{"compound": "PdV4S8", "space_group": "P6_3/mmc, #194", "method": "r²SCAN", "energy above the convex hull [meV atom⁻¹]": 63, "cohesive energy (E_coh) [eV per atom]": 4.54, "total DOS at the Fermi energy [per eV per atom]": 0.47, "unenhanced Sommerfeld coefficient γ [mJ/(mol K²)]": 14.3, "crystallographic density Dx [g cm⁻³]": 4.35}
{"compound": "melt-quenched amorphous Ge0.16As0.18P0.07Se0.59", "method": "r²SCAN+rVV10", "remark": "a learned potential made the glass", "vibrational entropy at 300 K [k_B per atom]": 4.75, "energy of zero-point motion [meV atom⁻¹]": 29.4}
{"compound": "PbOsO3", "space_group": "Fd-3m", "method": "r²SCAN", "energy above the convex hull [meV atom⁻¹]": 71, "cohesive energy (E_coh) [eV per atom]": 5.02, "total DOS at the Fermi energy [per eV per atom]": 0.47, "unenhanced Sommerfeld coefficient γ [mJ/(mol K²)]": 5.50, "crystallographic density Dx [g cm⁻³]": 10.7, "DFT+SOC formation energy [eV per atom]": -1.098}
{"compound": "rock-salt NaBr", "space_group": "Fm-3m", "measured": "linear thermal expansion coefficient = 41.9 10⁻⁶/K (NaCl structure, 300 K, dilatometer), Grüneisen parameter = 1.672 (rock salt, 300 K), heat capacity = 51.4 J/(mol K) (298.15 K, evaluated compilation), standard entropy = 86.82 J/(mol K) (B1, 298 K)", "method": "LDA", "orientation-averaged linear thermal expansion coefficient αL(300 K) [×10⁻⁶ K⁻¹]": 34.10, "Grüneisen γ(300 K)": 1.643, "Cp (300 K) [J/(mol K)]": 50.78, "S(298.15 K) [J/(mol K)]": 82.62}
{"compound": "La8PdCu2", "space_group": "C2/m, #12", "method": "r²SCAN", "energy above the convex hull [meV atom⁻¹]": 29, "cohesive energy (E_coh) [eV per atom]": 4.14, "total DOS at the Fermi energy [per eV per atom]": 0.88, "unenhanced Sommerfeld coefficient γ [mJ/(mol K²)]": 22.9, "crystallographic density Dx [g cm⁻³]": 6.76}
{"compound": "La2Ni2O5", "space_group": "C2/c, #15", "method": "r²SCAN+U", "CV,m at 50 K [J/(mol K)]": 35.1, "CV,m at 100 K [J/(mol K)]": 88.2, "CV,m at 200 K [J/(mol K)]": 153.0, "CV,m at 298 K [J/(mol K)]": 183.6, "CV,m at 600 K [J/(mol K)]": 212.4, "CV,m at 1000 K [J/(mol K)]": 219.6}
{"compound": "LiSnRuO4", "space_group": "Imma", "method": "r²SCAN", "energy above the convex hull [meV atom⁻¹]": 71, "cohesive energy (E_coh) [eV per atom]": 4.81, "total DOS at the Fermi energy [per eV per atom]": 0.27, "unenhanced Sommerfeld coefficient γ [mJ/(mol K²)]": 4.48, "crystallographic density Dx [g cm⁻³]": 6.06, "DFT+SOC formation energy [eV per atom]": -1.594}
{"compound": "cotunnite HfO2", "space_group": "Pnma, #62", "measured": "bulk modulus = 340 GPa (PbCl2 type); HfO2 (P21/c): volume = 11.53 Å³/atom (diffraction); HfO2 (phase not stated): density = 10.2 g/cm³, heat capacity = 60.3 J/(mol K) (298 K)", "method": "r²SCAN", "volume V at T = 300 K [Å³ per atom]": 10.02, "mass density at 300 K [g cm⁻³]": 11.63, "bulk modulus without zero-point or thermal effects [GPa]": 248, "0 K bulk modulus [GPa]": 237, "300 K bulk modulus [GPa]": 231, "heat capacity Cp at 300 K [J/(mol K)]": 57.0}
{"compound": "EuNiGe3", "space_group": "I4mm, #107", "method": "r²SCAN", "energy above the convex hull [meV atom⁻¹]": 0.0, "cohesive energy (E_coh) [eV per atom]": 4.23, "total DOS at the Fermi energy [per eV per atom]": 0.42, "unenhanced Sommerfeld coefficient γ [mJ/(mol K²)]": 4.95, "crystallographic density Dx [g cm⁻³]": 7.75}
{"compound": "Mo2IrSi3", "space_group": "P4/mmm, #123", "method": "PBEsol+DMFT", "γ [mJ/(mol K²)]": 9.978}
{"compound": "SrV2O4", "space_group": "C222_1, #20", "system": "element: Sr", "method": "harmonic phonons in HSE06 (with PBEsol+U's Born charges)", "HSE06 ratio of the top to the bottom of the first phonon gap (1 if gapless)": 1, "zero-point vibrational energy calculated with HSE06 [meV atom⁻¹]": 65.2, "vibrational contribution to the entropy at T = 298 K at the HSE06 level [J/(mol K)]": 124.6, "harmonic vibrational specific heat Cv at T = 298 K calculated with HSE06 [J/(mol K)]": 135.8, "strontium phonon band centre (HSE06 hybrid functional) [cm-1]": 169, "⟨F⟩_Sr (HSE06) [N/m]": 173}
{"compound": "YScAu2", "space_group": "Amm2, #38", "method": "r²SCAN", "energy above the convex hull [meV atom⁻¹]": 27, "cohesive energy (E_coh) [eV per atom]": 4.63, "total DOS at the Fermi energy [per eV per atom]": 0.79, "unenhanced Sommerfeld coefficient γ [mJ/(mol K²)]": 7.48, "crystallographic density Dx [g cm⁻³]": 9.99, "DFT+SOC formation energy [eV per atom]": -0.926}
{"compound": "Ni2Cu3Al", "space_group": "Cmmm", "method": "r²SCAN", "energy above the convex hull [meV atom⁻¹]": 61, "cohesive energy (E_coh) [eV per atom]": 4.29, "total DOS at the Fermi energy [per eV per atom]": 0.33, "unenhanced Sommerfeld coefficient γ [mJ/(mol K²)]": 4.62, "crystallographic density Dx [g cm⁻³]": 8.18}
{"compound": "CoNi2Rh", "space_group": "Ama2", "method": "r²SCAN", "energy above the convex hull [meV atom⁻¹]": 2, "cohesive energy (E_coh) [eV per atom]": 4.88, "total DOS at the Fermi energy [per eV per atom]": 0.94, "unenhanced Sommerfeld coefficient γ [mJ/(mol K²)]": 8.84, "crystallographic density Dx [g cm⁻³]": 10.03}
{"compound": "Ag2FeGeS4", "space_group": "I-4", "method": "r²SCAN", "CV,m at 50 K [J/(mol K)]": 64.0, "CV,m at 100 K [J/(mol K)]": 114.4, "CV,m at 200 K [J/(mol K)]": 164.8, "CV,m at 298 K [J/(mol K)]": 182.4, "CV,m at 600 K [J/(mol K)]": 195.2, "CV,m at 1000 K [J/(mol K)]": 197.6}
{"compound": "AgZrSnS4", "space_group": "Imma, #74", "method": "r²SCAN", "energy above the convex hull [meV atom⁻¹]": 15, "cohesive energy (E_coh) [eV per atom]": 4.34, "total DOS at the Fermi energy [per eV per atom]": 0.31, "unenhanced Sommerfeld coefficient γ [mJ/(mol K²)]": 5.18, "crystallographic density Dx [g cm⁻³]": 4.60, "DFT+SOC formation energy [eV per atom]": -0.964}
{"compound": "Fe6Co", "space_group": "R-3m, #166", "method": "r²SCAN", "energy above the convex hull [meV atom⁻¹]": 8, "cohesive energy (E_coh) [eV per atom]": 4.74, "total DOS at the Fermi energy [per eV per atom]": 0.60, "unenhanced Sommerfeld coefficient γ [mJ/(mol K²)]": 9.80, "crystallographic density Dx [g cm⁻³]": 8.10}
{"compound": "Ag2ZnFeF7", "space_group": "Imma", "method": "r²SCAN+U", "vibrational entropy at 50 K [J/(mol K)]": 46, "vibrational entropy at 100 K [J/(mol K)]": 120, "vibrational entropy at 200 K [J/(mol K)]": 245, "vibrational entropy at 298 K [J/(mol K)]": 337, "vibrational entropy at 600 K [J/(mol K)]": 515, "vibrational entropy at 1000 K [J/(mol K)]": 652}
{"compound": "V2Ni2Pt", "space_group": "Immm, #71", "method": "r²SCAN, harmonic, at constant volume", "harmonic vibrational heat capacity at 298 K calculated with r2SCAN [J/(mol K)]": 116.0}
{"compound": "PrZrCl7", "space_group": "P2_1/c, #14", "method": "PET-OMat, harmonic, at constant volume, on a structure that the potential relaxed and DFT didn't", "harmonic vibrational heat capacity at T = 298 K using a machine-learning force field (MLFF) [J/(mol K)]": 211.5}
{"compound": "D022 VAl3", "method": "r²SCAN", "CV,m at 50 K [J/(mol K)]": 5.2, "CV,m at 100 K [J/(mol K)]": 32.0, "CV,m at 200 K [J/(mol K)]": 70.8, "CV,m at 298 K [J/(mol K)]": 84.8, "CV,m at 600 K [J/(mol K)]": 95.6, "CV,m at 1000 K [J/(mol K)]": 98.4}
{"compound": "Na2MgRhO4", "space_group": "P2/m, #10", "method": "r²SCAN", "energy above the convex hull [meV atom⁻¹]": 4, "cohesive energy (E_coh) [eV per atom]": 4.38, "total DOS at the Fermi energy [per eV per atom]": 0.41, "unenhanced Sommerfeld coefficient γ [mJ/(mol K²)]": 7.76, "crystallographic density Dx [g cm⁻³]": 4.65}
{"compound": "KMn2Ti2O7", "space_group": "Imm2, #44", "method": "r²SCAN+U", "energy above the convex hull [meV atom⁻¹]": 67, "total DOS at the Fermi energy [per eV per atom]": 0.08, "unenhanced Sommerfeld coefficient γ [mJ/(mol K²)]": 2.3, "crystallographic density Dx [g cm⁻³]": 3.91}
{"compound": "ScFe3Si2", "space_group": "P6/mmm, #191", "method": "r²SCAN", "energy above the convex hull [meV atom⁻¹]": 5, "cohesive energy (E_coh) [eV per atom]": 5.03, "total DOS at the Fermi energy [per eV per atom]": 0.17, "unenhanced Sommerfeld coefficient γ [mJ/(mol K²)]": 2.40, "crystallographic density Dx [g cm⁻³]": 5.54}
{"compound": "Ca2BN2Cl", "space_group": "Pnma, #62", "method": "r²SCAN", "CV,m at 50 K [J/(mol K)]": 19.2, "CV,m at 100 K [J/(mol K)]": 56.4, "CV,m at 200 K [J/(mol K)]": 97.2, "CV,m at 298 K [J/(mol K)]": 114.0, "CV,m at 600 K [J/(mol K)]": 134.4, "CV,m at 1000 K [J/(mol K)]": 142.8}
{"compound": "CaCo2AsN", "space_group": "Cmcm, #63", "method": "r²SCAN", "energy above the convex hull [meV atom⁻¹]": 0.0, "cohesive energy (E_coh) [eV per atom]": 4.42, "total DOS at the Fermi energy [per eV per atom]": 0.60, "unenhanced Sommerfeld coefficient γ [mJ/(mol K²)]": 7.10, "crystallographic density Dx [g cm⁻³]": 6.02}
{"compound": "amorphous Al71Hf29 oxide", "method": "r²SCAN+rVV10", "remark": "a learned potential made the glass", "vibrational entropy at 300 K [k_B per atom]": 1.86, "energy of zero-point motion [meV atom⁻¹]": 83.2}
{"compound": "ScZrTi", "space_group": "Cmcm, #63", "method": "r²SCAN", "energy above the convex hull [meV atom⁻¹]": 78, "cohesive energy (E_coh) [eV per atom]": 4.73, "total DOS at the Fermi energy [per eV per atom]": 1.03, "unenhanced Sommerfeld coefficient γ [mJ/(mol K²)]": 7.29, "crystallographic density Dx [g cm⁻³]": 4.65}
{"compound": "Ti3Co5Al2", "space_group": "P4/mmm, #123", "system": "(001) biaxial strain, ε = +1.2%", "method": "PBEsol+DMFT", "γ [mJ/(mol K²)]": 35.35}
{"compound": "WNi4", "space_group": "I4/m", "method": "PBEsol+DMFT", "γ [mJ/(mol K²)]": 13.720}
{"compound": "Ti2Pt3Ga", "space_group": "P2/m, #10", "method": "r²SCAN", "energy above the convex hull [meV atom⁻¹]": 79, "cohesive energy (E_coh) [eV per atom]": 5.75, "total DOS at the Fermi energy [per eV per atom]": 0.30, "unenhanced Sommerfeld coefficient γ [mJ/(mol K²)]": 4.26, "crystallographic density Dx [g cm⁻³]": 13.69, "DFT+SOC formation energy [eV per atom]": -0.859}
{"compound": "Ta2RuPt", "space_group": "Cmmm, #65", "system": "ε = +1.6% along [001], all other strain components zero", "method": "PBEsol+DMFT", "γ [mJ/(mol K²)]": 5.140}